First-principles data

| compound | space group | system | method | remark | result | experiment |
|---|---|---|---|---|---|---|
| corundum-structured In2O3(0001)/Cd(0001) interface | - | - | r2SCAN+rVV10 | this method failed a lab check: a work of adhesion's change between two substrates | work of separation 1.11 J/m²; work of adhesion (at most twice the metal's surface energy) 0.919 J/m²; contact angle 0 degrees | - |
| Cu12Fe17O40Os | C2/m, no. 12 | - | DFT-r2SCAN | - | largest atomic moment 3.77 μB; magnetisation 0.06 T; lead of parallel spins over the best other order -204 meV per magnetic atom | - |
| Al5HfMg2 | I4/mmm, no. 139 | - | DFT-r2SCAN | - | states at the Fermi level 0.34 per eV per atom | - |
| double perovskite CoIrLa2O6 | - | - | DFT-r2SCAN | - | computed band gap 0.00 eV | band gap = 0.26 eV (thermal activation of resistivity) |
| Co5Y | P6/mmm, no. 191 | (11-20) surface | DFT-r2SCAN | - | surface energy 1.94 J/m² | - |
| Pmmn Ag3Sn(100) on P63/mmc Ru(10-10), fit 4 | - | - | r2SCAN+rVV10 | - | work of separation 3.18 J/m²; shortest distance across 2.67 Å; contact potential -0.365 eV | - |
| chalcopyrite As2MgSi | - | - | the RPA on formation and cohesion (on r2SCAN's orbitals) | - | formation energy by the RPA -0.41 eV per atom | - |
| Nb4NiSi | P4/mcc, no. 124 | - | DFT-r2SCAN | - | unscreened plasma energy of free electrons 2.72 eV; least unscreened plasma energy over polarisations 2.27 eV; lowest plasmon 19.75 eV; sunlight absorbed by an opaque piece 39 %; daylight through a 10 nm film 15 %; width of hyperbolic range 0.00 eV | - |
| Ba2O5Y2 | C2/m, no. 12 | - | vdW-DF2 | doubtful: it includes the strain energy of another functional's geometry | formation energy -3.46 eV per atom | - |
| SrLaO2(O2) | Cm | (100) surface, ending in O over La, from the bulk band edges | DFT-r2SCAN | - | surface ionization energy 3.48 eV | - |
| BaCaMg2 | P4/mmm, no. 123 | - | DFT-r2SCAN | - | reflectance (450 nm) 61 %; reflectance (550 nm) 57 %; reflectance (633 nm) 54 %; reflectance (650 nm) 54 % | - |
| Ga2In2Y3 | C2/m, no. 12 | - | DFT-r2SCAN | - | plasma frequency 3.47 eV; rms Fermi velocity 4.23 ×10⁵ m/s; resistivity times mean free path 18.8 ×10⁻¹⁶ Ω m²; lowest plasma frequency 2.73 eV; highest plasma frequency 4.01 eV; resistivity times mean free path along best axis 15.2 ×10⁻¹⁶ Ω m² | - |
| Ru2Sc3 | P4/mmm, no. 123 | - | DFT-r2SCAN | - | volume 18.1 Å³ per atom | - |
| Ca4GaRu | C2/c, no. 15 | - | DFT-r2SCAN | - | field gradient Vzz (Ru) 4.95 ×10²¹ V/m²; field gradient's asymmetry (Ru) 0.45; quadrupole coupling size (Ru) 55.1 MHz; highest NQR line (Ru) 15.9 MHz; field gradient Vzz (Ga) -4.32 ×10²¹ V/m²; field gradient's asymmetry (Ga) 0.35 | - |
| F11Rh2Sr | I4/mcm, no. 140 | (112) surface, F termination above 2 F, 2 F and Rh | DFT-r2SCAN | - | outer atoms move out from slab middle (F) 0.09 Å | - |
| Fe2Al3Si | Fd-3m | (110) surface, ending in half a plane of Fe over Fe2Al2Si | DFT-r2SCAN | - | work function 4.32 eV | - |
| KCuHfSeS2 | Cmcm | - | DFT-r2SCAN | - | hole mass (along a) 0.26 m_e; hole mass (along c) 0.72 m_e | - |
| F6HfMg | Fm-3m, no. 225 | - | PET-MAD-S 1.6+D3(BJ) (machine-learned potential) | - | longitudinal speed of sound in a polycrystal 5.662 km/s; transverse speed of sound in a polycrystal 3.100 km/s; elastic Debye temperature 411.4 K | - |
| CaTe4Y2 | P2/m, no. 10 | conduction electrons | r2SCAN with spin–orbit coupling | The undoped crystal's own electrons and holes change the coefficient by 10 μV/K or more up to 10¹⁹ per cm³ at 900 K, and the second set's often at heavier doping and lower temperature too. Those values hang on the gap, and on giving electrons and holes the same relaxation time. r2SCAN usually makes a gap too narrow. HSE06 gives these bands a gap of 0.90 eV | highest power factor over relaxation time (with a coefficient of at least 100 microvolt per K, 300 K) 6.5 ×10¹⁰ W/(m K² s) | - |
| MgPb5Se2Te4 | P3m1, no. 156 | - | GAM | without LO-TO splitting | highest zone-center phonon 187 cm⁻¹ | - |
| C2/m Ni3Sn4(001) grown on Fm-3m MgO(100) | - | - | r2SCAN+rVV10 | - | shortest distance across 2.17 Å; interface dipole 2.10 eV | - |
| MgVRh | I4/mmm | - | DFT-r2SCAN | - | width of hyperbolic range 0.00 eV; mean interband ε2 from 800 to 2500 nm 40 | - |
| BiCrGeO6 | P42nm, no. 102 | - | r2SCAN+U | - | Curie Weiss temperature -40 K | - |
| TlRuOCl4 | C2/m | - | DFT-r2SCAN | The state that began with all its spins parallel has lost its moments, and lies 44 meV per spin above this order in r2SCAN+rVV10, which is far less than parallel spins do in the model. So its spins don't follow the model, and none of these values can be relied on | Curie Weiss temperature -863 K | - |
| Cl4CsGeRb | I4mm, no. 107 | -1% [110] uniaxial strain | DFT-PBEsol | - | volume 31.7 Å³ per atom | - |
| SbXe2F9 | Cc | 121Sb Mössbauer spectrum | r2SCAN+rVV10 | - | isomer shift against InSb (Sb) 9.94 mm/s; quadrupole coupling (Sb) 0.77 mm/s; field gradient Vzz (Sb) -1.75 ×10²¹ V/m²; field gradient's asymmetry (Sb) 0.73 | - |
| Mo15S19 | P63/m | (10-10) surface | RPBE | - | adsorption energy of H by RPBE 0.11 eV; adsorption energy of OH by RPBE -0.18 eV; adsorption energy of H less that of OH by RPBE 0.29 eV | - |
| CsRbS3Si | C2/m, no. 12 | - | DFT-HSE06 | - | computed band gap 3.99 eV | - |
| BaCdSnO4 | Pmc21 | - | vdW-DF3-opt2 | - | volume 15.3 Å³ per atom | - |
| Co2InSc | Fm-3m, no. 225 | (111) surface | DFT-r2SCAN | - | surface energy 1.80 J/m² | - |
| BaO8V3 | P21/m, no. 11 | - | DFT-HSE06 | doubtful | computed widest gap near the Fermi level 2.801 eV | - |
| RbCmS4 | P4/nbm, no. 125 | - | r2SCAN+rVV10 | - | sizes of spin moments (with spin-orbit coupling, Cm) 6.56 μB | - |